{"compound": "wurtzite AlN", "system": "arsenic-on-aluminum substitution (As_{Al})", "method": "r2SCAN with HSE06 band edges", "transition level above valence band (+2/0) [eV]": 3.29, "transition level below conduction band (+2/0) [eV]": 2.31, "transition level above valence band (0/-1) [eV]": 4.64, "transition level below conduction band (0/-1) [eV]": 0.96, "transition level above valence band (-1/-2) [eV]": 4.66, "transition level below conduction band (-1/-2) [eV]": 0.94}
{"compound": "Ge(SeO3)2", "space_group": "Pa-3", "system": "fluorine-on-oxygen substitution (F_{O})", "method": "r2SCAN with HSE06 band edges", "zero phonon line (hole capture at charge 0) [eV]": 2.70, "relaxation energy (hole capture at charge 0) [eV]": 1.37, "mean phonon energy (hole capture at charge 0) [meV]": 53, "lower bound on the Huang Rhys factor (hole capture at charge 0)": 25.7, "classical barrier to nonradiative capture (hole capture at charge 0) [eV]": 0.32, "emission peak if radiative (hole capture at charge 0) [eV]": 1.33}
{"compound": "rock-salt PbSe", "space_group": "Fm-3m", "system": "+1.2% biaxial strain in the (110) plane", "method": "r²SCAN", "remark": "without LO-TO splitting", "highest zone-center phonon [cm-1]": 32, "measured": "unstrained PbSe (Fm-3m): zone-centre TO phonon 44 cm⁻¹ (300 K)"}
{"compound": "Ca3LaZn8", "space_group": "P3m1", "method": "r²SCAN", "width of hyperbolic range [eV]": 0.00, "mean interband ε2 from 800 to 2500 nm": 46}
{"compound": "Zn7Al5", "space_group": "C2/m", "method": "r²SCAN", "nearest neighbours (Zn–Al) [Å]": 2.58, "nearest neighbours (Zn–Zn) [Å]": 2.69}
{"compound": "hexagonal ZnTiO3", "method": "r2SCANh", "computed least direct gap [eV]": 4.48, "density [g/cm³]": 5.23, "energy above competing phases [meV/atom]": 9, "measured": "band gap 3.1 eV, density 5.12 g/cm³ (298 K)"}
{"compound": "Y6MnBr10", "space_group": "P-1", "method": "r2SCAN+rVV10", "hole mass (at 12° from c) [m_e]": 1.2, "hole mass (at 22° from [1−1−1]) [m_e]": 2.6, "hole mass (at 19° from the normal to the bc plane) [m_e]": 7.3}
{"compound": "Sc3CO2", "space_group": "Immm", "method": "r²SCAN", "electrons per atom (filled shells, Sc 3d)": 1.6, "band centre from the Fermi level (filled shells, Sc 3d) [eV]": -4.09, "electrons per atom (filled shells, C 2p)": 3.5, "band centre from the Fermi level (filled shells, C 2p) [eV]": -2.97, "electrons per atom (filled shells, O 2p)": 5.0, "band centre from the Fermi level (filled shells, O 2p) [eV]": -6.53}
{"compound": "La3CuAl4", "space_group": "Pmmn", "method": "r²SCAN", "width of hyperbolic range [eV]": 0.00, "mean interband ε2 from 800 to 2500 nm": 39}
{"compound": "amorphous Y0.7Si0.3O1.65/Ga2AsSb", "method": "r2SCAN with hybrid band edges", "remark": "a learned potential made the glass; this method failed its lab check", "electron barrier [eV]": 2.534, "hole barrier [eV]": 3.611}
{"compound": "Mo4V2C3", "space_group": "P31m", "method": "GGA-PBEsol", "density of states within about 0.2 eV of the Fermi level [states/eV per atom]": 0.485, "shear modulus (Hill average) [GPa]": 155.6, "Young's modulus (Hill average) [GPa]": 391.6, "elastic constant C11 [GPa]": 515.6, "elastic constant C12 [GPa]": 126.9, "elastic constant C13 [GPa]": 167.4}
{"compound": "monoclinic NiWO4", "method": "optB86b-vdW", "formation energy [eV/atom]": -1.8, "measured": "formation enthalpy -1130 kJ/mol (298 K, Kubaschewski's thermochemical tables)"}